Calculated properties

beta-ruthenium tetraphosphide; MS2; a-axis lattice constant: 4.721 Å; cell length b: 7.160 Å; c-axis lattice parameter: 7.524 Å; interaxial angle alpha: 111.14 degrees; unit-cell angle β: 90.42 degrees; unit cell angle ∠(a, b): 100.37 degrees [experiment: a = 4.713 Å (diffraction, on the paper's own axes)]
Os(0001) deposited on PbWO₄(101) (scheelite structure); r2SCAN+rVV10; interface spacing: 2.09 Å